Simulation summary

Experiment gives Ni2Ga3 (P-3m1) a volume of 13.89 Å³/atom (diffraction). When Ni2Ga3 (P-3m1) is calculated with DFT (PBEsol), the volume is 13.5 Å³/atom.
When hexagonal Au2BiSn (P-6m2, no. 187) is calculated with MS2 (remark: doubtful: it includes the strain energy of another functional's geometry), the energy of formation is -0.13 eV/atom.